First-principles data

SrGaSnH [P3m1]; r2SCAN; magnitude of the H quadrupole coupling constant: 0.030 MHz; highest H NQR frequency: 0.023 MHz
Hf3RuAl3Si2 [P-62m, No. 189]; r2SCAN; interband contribution to ε_2 at 3 eV: 20; interband contribution to ε_2 at 5 eV: 11
Ca2Pt3Ga5 [Ibam, No. 72]; r2SCAN; average Ca Bader charge: 1.43 e; average Pt Bader charge: -1.34 e; average Ga Bader charge: 0.23 e
Ca4PdAu2 [R-3m, No. 166]; r2SCAN; N(E_F) with SOC: 0.62 per eV per atom
Pbca HfO2(010) on Cmcm Ta3N5(110); r2SCAN+rVV10; work of separation W_sep: 1.90 J m-2; shortest nearest-neighbour distance across the interface: 2.05 Å; interface dipole: -0.14 eV
SrGeTe2 [R-3m], neutral Te vacancy; r2SCAN+rVV10; vacancy-induced change in total magnetic moment: 0.00 μ_B
InAlP2 [P-4m2, No. 115]; r2SCANh; theoretical electronic band gap: 2.37 eV; vs measured: Al0.5In0.5P (alloy, F-43m): smallest direct gap 2.61 eV (film, 6e+17 carriers per cm³, p-type cladding layer in laser structure, photoreflectance)
boron nitride [Fmm2, No. 42], sheared by +5.4% between the [001] and [010] axes; GFN1-xTB (tight binding) (remark: without LO-TO splitting); top zone-centre optical mode: 1254 1/cm; vs measured: unstrained BN (hexagonal, AA' stacking, P63/mmc): highest zone-centre phonon 1366 cm⁻¹ (Raman spectroscopy)
Ti3Cu2Zn [P4/mmm, No. 123]; r2SCAN+SOC; theoretical electronic band gap: 0.00 eV
W5Mo3 [P4/mmm, No. 123]; r2SCAN; theoretical electronic band gap: 0.00 eV
Ta5Nb4Fe [P4/mmm, No. 123]; r2SCAN; bare plasma frequency ω_pl: 6.08 eV; √⟨v_F²⟩: 4.67 ×10⁵ m/s; resistivity–mean free path product (ρλ): 6.60 ×10⁻¹⁶ Ω m²; ħω_p,min: 3.41 eV; maximum plasma frequency: 7.04 eV; product of bulk resistivity and mean free path (ρ_0λ) along the optimal axis: 4.93 ×10⁻¹⁶ Ω m²
Zr3Pt4As4 [I-42m, No. 121]; PET-OMat-S (machine-learned potential); lowest q = 0 optical phonon frequency ν_opt (minus sign if imaginary): 64.49 1/cm